r2SCAN predicts that ScCuZnP2 (P-3m1) has a net spin moment of 0.00 Bohr magnetons per atom.

PBEsol gives Sc2GaAlN4 (R3m) a mean atomic volume of 10.0 Å³/atom.

PBEsol predicts that a sheet of In2Te5 has an ionization potential (IP) of 4.98 eV.

Boltzmann equation in PET-MAD (on a structure that the potential relaxed and DFT didn't) predicts that Na2CaPbO4 (P2/m) (temperature: 300) has a MLIP-BTE ⟨κ_lat⟩ at 300 K of 4.20 W/(m·K), a lattice contribution to the thermal conductivity at 300 K, maximum over all directions (Boltzmann transport, machine-learnt potential) of 5.80 W/(m·K), a lattice thermal conductivity along the least conductive direction at 300 K (BTE, machine-learned potential) of 2.60 W/(m·K), a κL anisotropy (max/min) at 300 K from the phonon BTE with an ML potential of 2.25, a Tr(κL)/3 of the isotope-pure crystal at 300 K from the phonon Boltzmann equation with an ML interatomic potential of 4.20 W/(m·K) and a MLIP-BTE average phonon linewidth normalized by frequency at 300 K of 3.8 %.

HSE06 gives Tl3AuTeO5 (P-1) a calculated band gap Eg of 1.81 eV.

HSE06 predicts that chalcopyrite BeGeAs2 has a net spin moment of 0.00 Bohr magnetons per atom.

PET-OMAD, anharmonic (SCPH), on a structure that the potential relaxed and DFT didn't gives MgAgSb (I-4c2) (temperature: 600) a lowest static phonon frequency in the supercell at 600 K (SCPH, machine-learned potential) of 11 cm⁻¹, a static frequency of the softest cell-doubling mode at 600 K (SCPH, machine-learned potential) of 24 cm⁻¹, a static frequency of the lowest Γ-point optical phonon at 600 K from SCPH with a machine-learned potential of 11 cm⁻¹, a lattice anharmonicity σ for thermal plus zero-point displacements at 600 K by SCPH with a machine-learning force field of 0.45, a volume at 600 K from SCPH with a machine-learned potential of 22.69 Å³/atom and a vibrational free energy F_vib at T = 600 K (SCPH, ML potential) of -206.4 meV per atom.

PBEsol gives bromellite (BeO) a cell parameter a of 2.689 Å, a lattice parameter c of 4.366 Å, a mass per unit volume of 3.039 g/cm³, a mean nearest-neighbour distance of 1.642 Å and a shortest Be nearest-neighbor distance of 1.642 Å. Experimentally, it has a = 2.698, c = 4.379 Å (wurtzite) and a density of 3000 kg/m³ (300 K).

r2SCAN+rVV10 predicts that Rb2CuInCl6 (Fm-3m) has a net spin moment of 0.00 Bohr magnetons per atom.

PBEsol gives Tl2LaICl4 (P4/mmm) (remark: without LO-TO splitting) a highest phonon wavenumber at q = 0 (without LO–TO splitting) of 220 cm⁻¹.

r2SCAN gives Tl2MnCl6 (Fm-3m) a site magnetic moment (max.) of 2.88 μ_B, a spontaneous magnetization of 0.00 T and an E(lowest non-FM order) − E(FM) of -4 meV per magnetic atom.

phonons alone in PBEsol, at 300 K, with spin-orbit coupling predicts that PtIn2 (Fm-3m) has a phonon-limited electrical resistivity at 300 K including spin-orbit coupling of 6.36 uOhm cm and an electron mean free path at 300 K including spin-orbit coupling of 15.8 nm.

vdW-DF3-opt2 gives ZnBeS2 (P3m1) a calculated band gap Eg of 3.01 eV.

r2SCAN+U predicts that RuMoCl6 (R3) has a net spin moment of 0.00 Bohr magnetons per atom.

r2SCAN gives pyrite-type NiS2 (Pa-3) a mean atomic volume of 15.4 Å³/atom. In experiments on it, the volume is 15.24 Å³/atom (135 K, diffraction).

SevenNet-l3i5 (machine-learned potential) gives W3Re2 (R-3m) (remark: without LO-TO splitting) a highest phonon wavenumber at q = 0 (without LO–TO splitting) of 190 cm⁻¹.

PBE+D3(BJ) predicts that LiI (Fm-3m) has a calculated band gap Eg of 4.37 eV. When it is measured, the band gap is 6.1 eV (NaCl structure).

PBEsol predicts that ZnCdTe2 (P-4m2) has a mass per unit volume of 5.805 g/cm³, a mean nearest-neighbour distance of 2.685 Å, a cell parameter a of 4.429 Å, a lattice parameter c of 6.316 Å and a ⟨dNN⟩ (Zn site, 4-fold coordination) of 2.648 Å.

r2SCAN+U+rVV10 gives W2Br3Cl3 (P-62m) a site magnetic moment (max.) of 1.85 μ_B, a spontaneous magnetization of 0.00 T and an E(lowest non-FM order) − E(FM) of -227 meV per magnetic atom.

r2SCAN predicts that BaHf2O5 (I4/mcm) has a mean atomic volume of 13.5 Å³/atom.

PBEsol predicts that InAlN2 (I-42d) has a calculated Eg^dir of 1.367 eV. As measured, Al0.5In0.5N (alloy, wurtzite, P63mc) has an optical gap of 2.56 eV (film, sputtered on sapphire, degenerate n-type 10^20-10^21 cm-3, Burstein-Moss shifted).

r2SCAN gives Cs2NaIrO4 (I4/mmm) a net spin moment of 0.00 Bohr magnetons per atom.

r2SCAN gives Tl2PdSe2 (Pbam) a mass per unit volume of 8.55 g/cm³, a signed distance to the hull of all other phases (positive above) of 0 meV per atom, a cohesive energy Ec of 3.11 eV atom⁻¹ and an electronic DOS g(EF) of 0.04 per eV per atom.

r2SCAN predicts that Rb2PdAs2 (Cmcm) has a net spin moment of 0.00 Bohr magnetons per atom.